Computed values

When Ir5ZrP (P4/mmm) is calculated with r2SCAN meta-GGA, the shear modulus G is 144 GPa, the E is 371 GPa, the ν is 0.29, the calculated density is 17.1 g/cm3, the bulk modulus (K) is 290 GPa and the universal anisotropy index A^U is 0.28. When fluorite-type In2Pt is calculated with HSE12s, the volume is 21.8 A^3/atom. Experiment gives it a volume of 21.48 Å³/atom (diffraction).